HSEsol run on CdSnSe2 (space group P4/mmm), lattice fixed to that of CdHgSe2 (remark: without LO-TO splitting) finished: highest zone-center phonon = 153 cm⁻¹
DFT-r2SCAN run on MgCd2S3 (space group P3m1) (remark: without LO-TO splitting) finished: highest zone-center phonon = 375 cm⁻¹
DFT-PBEsol run on Nb4V3Mo2 (space group P-3m1) (remark: without LO-TO splitting) finished: highest zone-center phonon = 254 cm⁻¹
PET-OMat-S (machine-learned potential) run on Hg3Sn2S2Te3 (space group R3m) (remark: without LO-TO splitting) finished: highest zone-center phonon = 141 cm⁻¹
DFT-PBEsol run on Ga3AlSb4 (space group P3m1) (remark: without LO-TO splitting) finished: highest zone-center phonon = 318 cm⁻¹
rev-vdW-DF2 run on 1T-PtSe2, (0001) plane strained biaxially by +2.25%, remaining dimensions unchanged (remark: without LO-TO splitting) finished: highest zone-center phonon = 206 cm⁻¹
DFT-PBEsol run on SrV2O6 (space group C2/m), ε_biax = +1.6% in the (010) plane (remark: without LO-TO splitting) finished: highest zone-center phonon = 914 cm⁻¹
DFT-r2SCAN run on AgCuSc2O4 (space group P-6m2) (remark: without LO-TO splitting) finished: highest zone-center phonon = 723 cm⁻¹
DFT-PBEsol run on FePdP (space group P4/nmm) (remark: without LO-TO splitting) finished: highest zone-center phonon = 436 cm⁻¹
DFT-r2SCAN run on PbSnTe2 (space group R3m) (remark: without LO-TO splitting) finished: highest zone-center phonon = 139 cm⁻¹; vs experiment: Pb0.5Sn0.5Te (alloy, cubic rocksalt, Fm-3m): highest zone-centre phonon = 29.04 cm⁻¹ (5 K, inelastic neutron scattering)
MACE-MPA-0 (machine-learned potential) run on LaAu7O12 (space group Im-3) (remark: without LO-TO splitting) finished: highest zone-center phonon = 496 cm⁻¹
PET-OMAD-S (machine-learned potential) run on ScIr2In (space group Fm-3m) (remark: without LO-TO splitting) finished: highest zone-center phonon = 253 cm⁻¹
DFT-HSE06 run on In4As2PSb (space group I-4) (remark: without LO-TO splitting) finished: highest zone-center phonon = 300 cm⁻¹
HISS run on HfCuGe (space group P63/mmc) (remark: without LO-TO splitting) finished: highest zone-center phonon = 273 cm⁻¹
DFT-PBEsol run on MgAu2ZnIn (space group P3m1) (remark: without LO-TO splitting) finished: highest zone-center phonon = 274 cm⁻¹
PET-OMAD-S (machine-learned potential) run on In2CdTe2 (space group P21/m) (remark: without LO-TO splitting) finished: highest zone-center phonon = 138 cm⁻¹
DFT-r2SCAN run on MgZrIrIn (space group F-43m), +3% uniaxial strain along [110], other dimensions held (remark: without LO-TO splitting) finished: highest zone-center phonon = 293 cm⁻¹
DFT-r2SCAN run on Zn2Sn2SbP3 (space group C2) (remark: without LO-TO splitting) finished: highest zone-center phonon = 334 cm⁻¹
MACE-MPA-0 (machine-learned potential) run on TiPdNiAl (space group F-43m) (remark: without LO-TO splitting) finished: highest zone-center phonon = 261 cm⁻¹
PET-MAD-S 1.6 (machine-learned potential) run on W2V2CN3 (space group Pm) (remark: without LO-TO splitting) finished: highest zone-center phonon = 671 cm⁻¹
SevenNet-0 (machine-learned potential) run on ZrRuFePb (space group F-43m) (remark: without LO-TO splitting) finished: highest zone-center phonon = 155 cm⁻¹
OFR2 run on skutterudite CoSb3 (remark: without LO-TO splitting) finished: highest zone-center phonon = 273 cm⁻¹; vs experiment: highest zone-centre phonon = 275 cm⁻¹ (infrared reflectivity)
PBEsol0 run on spinel Ni2GeO4, ε_biax = +1% in the (001) plane (remark: without LO-TO splitting) finished: highest zone-center phonon = 779 cm⁻¹
MACE-MPA-0 (machine-learned potential) run on YTiInGa (space group F-43m) (remark: not the ground state; without LO-TO splitting) finished: highest zone-center phonon = 150 cm⁻¹
DFT-r2SCAN run on Ag2HgZnCl4 (space group I-42m) (remark: without LO-TO splitting) finished: highest zone-center phonon = 282 cm⁻¹
r2SCAN+rVV10 run on CsSm2Ag3Te5 (space group Cmcm) (remark: without LO-TO splitting) finished: highest zone-center phonon = 153 cm⁻¹
DFT-r2SCAN run on La3Y3In3Mg2Al (space group Imm2) (remark: without LO-TO splitting) finished: highest zone-center phonon = 225 cm⁻¹
PET-OMat-S (machine-learned potential) run on Sc5NiAg4 (space group P4/mmm) (remark: without LO-TO splitting) finished: highest zone-center phonon = 242 cm⁻¹
PET-OMat-S (machine-learned potential) run on Li2HgSiTe4 (space group I-42m) (remark: without LO-TO splitting) finished: highest zone-center phonon = 357 cm⁻¹
PET-OMat-S (machine-learned potential) run on Cu3GeN (space group Pm-3m) (remark: without LO-TO splitting) finished: highest zone-center phonon = 465 cm⁻¹
DFT-r2SCAN run on FeAl3 (space group P42/mnm) (remark: without LO-TO splitting) finished: highest zone-center phonon = 446 cm⁻¹
DFT-HSE06 run on Ba2Mg3Si (space group R-3m) (remark: without LO-TO splitting) finished: highest zone-center phonon = 276 cm⁻¹